[MACE-MPA-0 (machine-learned potential)] CaAgZnSi2 in I-4m2: average volume per atom = 18.7 Å³ per atom
[r²SCAN with HSE06 band edges] In2O3 in Pbcn, missing O atom (VO), crystallographic site 4c, frac. coords. [0, 0.96, 0.25] (remark: further charges may be stable): (+2/+1) thermodynamic transition level above the valence band edge = 2.42 eV, (+2/+1) thermodynamic transition level below the conduction band edge = 0.06 eV, (+1/0) thermodynamic transition level above the valence band edge = 2.46 eV, (+1/0) thermodynamic transition level below the conduction band edge = 0.01 eV
[r²SCAN+rVV10] C8H10O8 in P21/c: mean C Bader volume = 8.4 Å³, mean H Bader volume = 2.5 Å³, mean O Bader volume = 16.3 Å³
[r²SCAN] poitevinite (CuSO4·H2O), evaluated at temperature T = 300 K: isotope-pure lattice thermal conductivity (LTC) = 2.5 W m⁻¹ K⁻¹, lattice thermal conductivity of a polycrystal with 100 nm grains = 2.1 W m⁻¹ K⁻¹, lattice thermal diffusivity = 1.0 mm²/s, ρc_v = 2.42 MJ/(m³ K)
[r²SCAN] Cs2LiRhCl6 in P-3m1: r2SCAN band gap before spin-orbit correction = 2.08 eV
[r²SCAN] Hf2Pt9Sn in P4/mmm: λ at the reflectance dip = 630 nm, reflectance at the dip = 55 %
[r²SCAN+U] Li4FeW2SbO12 in P1: shortest W–O bond length = 1.85 Å, shortest Li–O bond length = 1.91 Å, shortest Sb–O bond length = 1.94 Å, shortest Fe–O bond length = 1.95 Å
[Boltzmann equation in r²SCAN+U] Cr2O(PO4) in C2/c: coherence fraction κC/κL at 300 K (r2SCAN+U, BTE) = 6.87 %, mean phonon Γ/ω at 300 K (r2SCAN+U BTE) = 1.80 %
[optB88-vdW] TiNbSb in P4/nmm: average volume per atom = 19.1 Å³ per atom
[r²SCAN] La3Sn7 in Cmmm: shear modulus = 29.6 GPa, modulus of elasticity = 75.3 GPa, Poisson's ratio = 0.27, ρ_calc = 7.18 g cm⁻³, bulk modulus under hydrostatic loading = 53.5 GPa, universal anisotropy index A^U = 0.69
[r²SCAN+rVV10] amorphous Ge48Te34Se18 (at.%) (remark: a learned potential made the glass): volumetric mass density = 5.243 g cm⁻³, modulus of elasticity = 27.570 GPa, ⟨CN⟩ = 2.933, average nearest-neighbor bond length = 2.631 Å, energy of formation from the elements = -0.004 eV per atom
[PET-OMat-S (machine-learned potential)] RbCoC4O4 in I-4: average volume per atom = 19.3 Å³ per atom [measured: RbCoC4O4 (C2/c): volume 19.09 Å³/atom (diffraction)]
[r²SCAN+rVV10] BiSb3 in Pmm2: calculated electronic band gap Eg with SOC included = 0.00 eV
[r²SCAN] Ti2V2In in I4/mmm: reflectance at 450 nm = 54 %, reflectance at 550 nm = 52 %, reflectance at 633 nm = 53 %, reflectance at 650 nm = 53 %
[r²SCAN+rVV10 shifted to the HSE06 gap] Na2LiGdBr6 in R3: long-wavelength index of refraction = 1.72, optical permittivity ε_opt = 2.98, refractive index n (λ = 589 nm) = 1.75, static electronic birefringence = 0.000, 589 nm birefringence = 0.001, V-number = 42
[r²SCAN] Sc2Pd6B in P4/mmm: mean Sc Bader volume = 10.4 Å³, mean Pd Bader volume = 18.2 Å³, mean B Bader volume = 6.1 Å³
[r²SCAN] MnRh2Te2Se2 in C2/m: root-mean-square displacement of Mn along one axis at 298 K = 0.111 Å, root-mean-square displacement of Rh along one axis at 298 K = 0.079 Å, root-mean-square displacement of Te along one axis at 298 K = 0.083 Å, root-mean-square displacement of Se along one axis at 298 K = 0.087 Å
[r²SCAN+rVV10] Na2BiAsTe4 in P2/m: energy above hull (E_hull) = 38 meV per atom, atomisation energy per atom = 2.74 eV per atom, ρ_calc = 5.74 g cm⁻³, spin-orbit-corrected formation energy per atom = -0.473 eV per atom
[r²SCAN] Sc2MgIr3 in Cmmm: second-order elastic constant C44 = 94.2 GPa, second-order elastic constant C55 = 91.9 GPa, second-order elastic constant C66 = 74.7 GPa
[r²SCAN] SrAl3AmO7 in Cmm2: E_form = -3.31 eV per atom
[r²SCAN] LaScMg4 in F-43m: E_form = -0.06 eV per atom
[r²SCAN] V6RhCu in Pm-3: E_form = -0.17 eV per atom
[r²SCAN+U] Cs3Na2PuCl9 in P-3m1: mean Cs Bader volume = 40.5 Å³, mean Na Bader volume = 9.1 Å³, mean Pu Bader volume = 17.8 Å³, mean Cl Bader volume = 35.7 Å³
[r²SCAN] FePt3Zn in C2/c: B0 = 212 GPa